Calculated properties

Crystal  Symmetry  Case  Functional  Remark  Result  lab value
monoclinic Sc5AsSe5  No. 12  -  DFT-r2SCAN  -  C44 38.4 GPa; C55 60.0 GPa; C66 39.5 GPa; C15 -14.5 GPa; C25 1.7 GPa; C35 15.4 GPa  -
Mg6AuIn2  P-62m  -  DFT-r2SCAN  -  DOS at the Fermi level (SOC included) 0.35 per eV per atom  -
tetragonal LaAu2Ge2 (lanthanum gold germanide)  No. 139  -  AM05  -  longitudinal sound speed 3.75 km/s; shear-wave speed 1.91 km/s; Debye temp. 231 K  -
orthorhombic LaInSe2 (lanthanum indium selenide)  No. 38  hole carriers  HSE06 + SOC  -  thermopower at room temperature for a doping level of 1e+18 cm⁻³ 378 μV K⁻¹; thermopower at room temperature for a doping level of 1e+19 cm⁻³ 190 μV K⁻¹; thermopower at room temperature for a doping level of 1e+20 cm⁻³ 61 μV K⁻¹  -
CdAs2  I4122  Se on As's site  DFT-HSE06  further charges may be stable  E(+/0) - E_VBM 0.93 eV; E_CBM - E(+/0) 0.00 eV  -
Ni3RhS6  R3  -  DFT-r2SCAN  -  volume 15.4 A^3/atom  -
orthorhombic CaPtGe (calcium platinum germanide)  No. 44  -  DFT-r2SCAN  -  average Ca Bader charge 1.41 e; average Pt Bader charge -1.24 e; average Ge Bader charge -0.16 e  -
CrB-type SrSi  Cmcm  -  DFT-r2SCAN  -  D_calc 3.47 g/cm3; energy above the convex hull of competing phases -50 meV/atom; atomization energy per atom 3.78 eV per atom; total DOS at the Fermi energy 0.28 per eV per atom  density 3.47 g/cm³ (CrB type (CaSi isotype), single crystal, X-ray density)
CaMnTi(PO4)3  Cc  -  r2SCAN+U  -  root-mean-square displacement of calcium atoms along a at 298 K 0.123 Å; r.m.s. amplitude of vibration of calcium parallel to the b axis at 298 K 0.122 Å; root-mean-square displacement of calcium along the c axis at 298 K 0.088 Å; root-mean-square displacement of manganese atoms along a at 298 K 0.076 Å; r.m.s. amplitude of vibration of manganese parallel to the b axis at 298 K 0.080 Å; root-mean-square displacement of manganese along the c axis at 298 K 0.067 Å  -
CaGe2Zn2  I4/mmm  on the lattice of CaCu2Zn2  DFT (LDA)  -  density of states within about 0.2 eV of the Fermi energy 0.385 states/eV per atom  -
orthorhombic magnesium thioaluminate  No. 62  -  DFT-r2SCAN  -  calculated smallest valence-to-conduction band separation at the same k-point 3.53 eV  band gap 4.14 eV (single crystal, 300 K, optical energy gap)
orthorhombic intermetallic HfCoIr  No. 74  -  DFT-r2SCAN  -  DOS at the Fermi level (SOC included) 0.48 per eV per atom; binding energy per atom relative to free atoms (SOC included) 6.31 eV per atom  -